First-principles data

| Formula | Symmetry | Case | lab value | Functional | Calculated band gap [eV] |
|---|---|---|---|---|---|
| LuTiGe | P4/nmm | - | - | r²SCAN | 0.00 |
| MoKF₄ | No. 2 | - | - | HSE | 3.63 |
| ordered Cd₀.₈Zn₀.₂O | No. 160 | - | Cd0.8Zn0.2O (alloy, Fm-3m): optical gap = 2.52 eV (film, Optical gap) | HSE | 1.08 |
| Ga₄MgLi₃ | No. 115 | - | - | GGA-PBEsol | 0.00 |
| Sn₂K₃Br₇ | No. 139 | - | - | HSE | 1.24 |
| GaCo₅Y₂B₂ | No. 127 | - | - | r²SCAN | 0.00 |
| LiYb2InGe2 | Pnma | - | - | HSE | 0.00 |
| GaAuMg | No. 216 | - | - | HISS | 0.00 |
| Zn₃Hg₃Se₄Te₂ | No. 8 | at a pressure of 1.5 GPa | - | r2SCAN+D3(BJ) | 0.40 |
| Lu₇CsSe₁₁ | No. 64 | r2SCAN+rVV10 optimized structure | - | HSE | 2.24 |
| triclinic WO₃ | - | - | band gap = 2.6 eV (δ (triclinic), before transition to ε phase near -40 C) | GW (G0W0 from r2SCAN) | 3.21 |
| SrLi₂SiO₄ | No. 152 | - | - | HSE | 6.48 |